RuIr in P-3m1 by PBEsol => lattice constant a 2.711 Å, lattice constant c 8.621 Å, density 17.76 g/cm³, mean distance to the nearest neighbour 2.628 Å
ordered Sn0.5Ge0.5O2 in I-4m2 by PBEsol => lattice constant a 3.878 Å, lattice constant c 9.705 Å, density 5.811 g/cm³, mean distance to the nearest neighbour 1.925 Å, shortest distance from Ge to its first shell of neighbours 1.865 Å, longest distance from Ge to its first shell of neighbours 1.968 Å
γ-TiCu in P4/nmm by PBEsol => lattice constant a 3.078 Å, lattice constant c 5.835 Å, density 6.694 g/cm³, mean distance to the nearest neighbour 2.565 Å; vs experimental value: a = 3.12, c = 5.92 Å (B11); TiCu (amorphous): density 6.25 g/cm³
GaBP2 in P3m1, P = 1.5 GPa by PBEsol => lattice constant a 3.471 Å, lattice constant c 5.886 Å, density 3.852 g/cm³, mean distance to the nearest neighbour 2.066 Å, shortest distance from Ga to its first shell of neighbours 2.239 Å, longest distance from Ga to its first shell of neighbours 2.321 Å
1T-SnSSe, (0001) biaxial strain, ε = +2% by PBE+D3(BJ) => lattice constant a 3.828 Å, lattice constant c 5.765 Å, density 5.213 g/cm³, mean distance to the nearest neighbour 2.665 Å, shortest distance from S to its first shell of neighbours 2.638 Å, longest distance from S to its first shell of neighbours 2.638 Å
RuO2 (ruthenium(IV) oxide) in P42/mnm, uniaxial [001] strain of +1% by PBEsol => lattice constant a 4.450 Å, lattice constant c 3.123 Å, density 7.147 g/cm³, mean distance to the nearest neighbour 1.932 Å, shortest distance from O to its first shell of neighbours 1.932 Å, longest distance from O to its first shell of neighbours 1.978 Å; vs experimental value: unstrained RuO2 (rutile, P42/mnm): a = 4.492, c = 3.107 Å (Guinier X-ray diffraction); unstrained RuO2 (tetragonal, P42/mnm): density 7.05 g/cm³ (298 K)
Mg4CuGaO6 in P2/m, P = 2 GPa by PBEsol => lattice constant a 5.196 Å, lattice constant b 3.015 Å, lattice constant c 7.266 Å, density 4.777 g/cm³, mean distance to the nearest neighbour 2.002 Å, shortest distance from Ga to its first shell of neighbours 1.898 Å
CuGaSSe in Cc, (100) biaxial strain, ε = -1.2% by PBE => lattice constant a 7.847 Å, lattice constant b 7.743 Å, lattice constant c 6.642 Å, density 4.894 g/cm³, mean distance to the nearest neighbour 2.340 Å, shortest distance from Se to its first shell of neighbours 2.439 Å
WIr2Al in P4/mmm by PBEsol => lattice constant a 2.826 Å, lattice constant c 7.030 Å, density 17.61 g/cm³, mean distance to the nearest neighbour 2.625 Å
Cu2Al3 in P-3m1, (0001) biaxial strain, ε = -1% by PBEsol => lattice constant a 4.057 Å, lattice constant c 5.005 Å, density 4.843 g/cm³, mean distance to the nearest neighbour 2.456 Å, shortest distance from Al to its first shell of neighbours 2.452 Å, longest distance from Al to its first shell of neighbours 2.928 Å; vs experimental value: unstrained Cu2Al3 (τ3, P-3m1): a = 4.106, c = 5.094 Å
Li2CN2 (lithium carbodiimide) in I4/mmm by PBEsol => lattice constant a 3.658 Å, lattice constant c 8.694 Å, density 1.539 g/cm³, mean distance to the nearest neighbour 1.563 Å, shortest distance from Li to its first shell of neighbours 2.056 Å, longest distance from Li to its first shell of neighbours 2.056 Å; vs experimental value: a = 3.69, c = 8.67 Å (tetragonal), density 1.51 g/cm³ (tetragonal)
Zn4S3Se in Pm by PBEsol => lattice constant a 6.292 Å, lattice constant b 3.832 Å, lattice constant c 6.639 Å, β of the conventional cell 90.02 °
ordered Sn0.2Ge0.8Se in Cm, (001) biaxial strain, ε = -1% by PBEsol => lattice constant a 6.818 Å, lattice constant b 19.73 Å, lattice constant c 4.049 Å, density 5.901 g/cm³, mean distance to the nearest neighbour 2.668 Å, shortest distance from Se to its first shell of neighbours 2.651 Å
B2 TiRu in Pm-3m by PBEsol => lattice constant a 3.046 Å, density 8.751 g/cm³, mean distance to the nearest neighbour 2.638 Å, shortest distance from Ti to its first shell of neighbours 2.638 Å, longest distance from Ti to its first shell of neighbours 2.638 Å; vs experimental value: a = 3.067 Å (B2)
InAuCuSb in P3m1 by PBEsol => lattice constant a 4.224 Å, lattice constant c 5.248 Å, density 10.18 g/cm³, mean distance to the nearest neighbour 2.665 Å
alpha-GeTe in R3m by PBEsol => lattice constant a 4.160 Å, lattice constant c 10.47 Å, density 6.358 g/cm³, mean distance to the nearest neighbour 2.830 Å, shortest distance from Ge to its first shell of neighbours 2.830 Å, longest distance from Ge to its first shell of neighbours 3.121 Å; vs experimental value: a = 4.156, c = 10.663 Å (rhombohedral), density 6.14 g/cm³
HfSiC2 in R3m, (0001) biaxial strain, ε = +0.5% by PBEsol => lattice constant a 3.305 Å, lattice constant c 16.67 Å, density 7.285 g/cm³, mean distance to the nearest neighbour 1.968 Å, shortest distance from Si to its first shell of neighbours 1.888 Å, longest distance from Si to its first shell of neighbours 1.992 Å
ordered Sn0.25Ge0.75 in P-3m1, (0001) biaxial strain, ε = +1.5% by PBEsol => lattice constant a 4.226 Å, lattice constant c 13.61 Å, density 5.313 g/cm³, mean distance to the nearest neighbour 2.511 Å, shortest distance from Ge to its first shell of neighbours 2.463 Å, longest distance from Ge to its first shell of neighbours 2.614 Å
rhombohedral antimony, P = 1 GPa by PBEsol => lattice constant a 4.304 Å, lattice constant c 10.90 Å, density 6.935 g/cm³, mean distance to the nearest neighbour 2.927 Å, shortest distance from Sb to its first shell of neighbours 2.927 Å, longest distance from Sb to its first shell of neighbours 3.246 Å; vs experimental value: Sb (metallic, hexagonal, R-3m) at ambient pressure: density 6.684 g/cm³; Sb (rhombohedral, R-3m) at ambient pressure: a = 4.31, c = 11.25 Å
hexagonal magnesium diboride by PBEsol => lattice constant a 3.066 Å, lattice constant c 3.491 Å, density 2.684 g/cm³, mean distance to the nearest neighbour 2.009 Å; vs experimental value: a = 3.086, c = 3.521 Å (hexagonal), density 2.57 g/cm³ (hexagonal, 298 K)
Ga2AlPAs2 in I-4m2 by PBEsol => lattice constant a 3.957 Å, lattice constant c 16.77 Å, density 4.391 g/cm³, mean distance to the nearest neighbour 2.412 Å
Pt2Ga3 in P-3m1, (0001) biaxial strain, ε = -0.75% by PBEsol => lattice constant a 4.211 Å, lattice constant c 5.266 Å, density 12.30 g/cm³, mean distance to the nearest neighbour 2.528 Å, shortest distance from Ga to its first shell of neighbours 2.514 Å, longest distance from Ga to its first shell of neighbours 3.076 Å; vs experimental value: unstrained Pt2Ga3 (Ni2Al3 type, P-3m1): a = 4.23, c = 5.18 Å (X-ray diffraction)
ZnHgSSe in Pmm2, subjected to +3% equibiaxial strain parallel to (001), a {001} plane of the underlying tetragonal lattice by PBEsol => lattice constant a 4.137 Å, lattice constant b 4.195 Å, lattice constant c 5.576 Å
Pt2Al3 in P-3m1, palladium atom occupying a platinum lattice site (PdPt), 1 of 12 replaced by PBEsol => lattice constant a 4.200 Å, lattice constant c 5.190 Å, mean distance from the doped site to its 11 nearest neighbours 2.691 Å, change in volume per atom -0.039 %